* HfRh₅P in #123: r2SCAN meta-GGA volume per atom 14.6 Å3/atom
* Hg7S4Se3 in R3m: r2SCAN meta-GGA volume per atom 27.5 Å3/atom
* TlYP2Se6 in P21: r2SCAN meta-GGA volume per atom 26.9 Å3/atom
* Na₃Sr₂EuBiSb₂ in #38: r2SCAN+rVV10 volume per atom 31.4 Å3/atom
* VFe₁₄Ga in #65: r2SCAN meta-GGA volume per atom 11.9 Å3/atom
* CaW₂O₆ in #62: r2SCANh volume per atom 12.4 Å3/atom
* AgAlSe₂O₈ in #12: SevenNet-0+D3(BJ) (machine-learned potential) volume per atom 13.0 Å3/atom
* Zr₃TeS₃Se₂ in #8: rVV10 volume per atom 25.9 Å3/atom
* C₁₂H₈CuN₄S₂ in #15: r2SCAN+rVV10 volume per atom 11.5 Å3/atom
* Na₃H₂At in #139, (001) biaxial strain, ε = +2%: r2SCAN+rVV10 volume per atom 21.3 Å3/atom
* ZrNi₆Si₄ in #187: r2SCAN+rVV10 volume per atom 11.9 Å3/atom
* ZnAl2GeN4 in I-42m: r2SCAN+SOC volume per atom 10.9 Å3/atom
* La₂ZrScGe₂ in #71, under 2 GPa pressure: r2SCAN meta-GGA volume per atom 25.0 Å3/atom
* Sr₄SbNBr₂ in #11: r2SCAN meta-GGA volume per atom 31.7 Å3/atom
* Cr(SO₄)₂ in #1: r2SCAN+U volume per atom 12.8 Å3/atom
* ScZr5 in Cm: r2SCAN meta-GGA volume per atom 23.5 Å3/atom
* FeF₃·9H₂O in #146: r2SCAN+U+rVV10 volume per atom 8.8 Å3/atom
* ScPd₆Bi in #123: SevenNet-l3i5 (machine-learned potential) volume per atom 17.0 Å3/atom
* PbGa2Se2Te2 in Cccm: HSE06 hybrid DFT volume per atom 29.7 Å3/atom
* ferroelectric LiTaO3 in R3c, at 5 GPa: DFT (PBEsol) volume per atom 10.1 Å3/atom [experiment: LiTaO3 (R3c) at ambient pressure: volume = 10.57 Å³/atom (293 K, diffraction)]
* LuInC₃N₆ in #161: r2SCAN-L volume per atom 14.8 Å3/atom
* Nb₂Co₂In in #127, uniaxially strained by +1.5% along [100]: SevenNet-0 (machine-learned potential) volume per atom 15.5 Å3/atom
* NiPd₃ in #58: r2SCAN meta-GGA volume per atom 14.2 Å3/atom
* K2Cd2OSe2 in C2/m: r2SCAN meta-GGA volume per atom 25.4 Å3/atom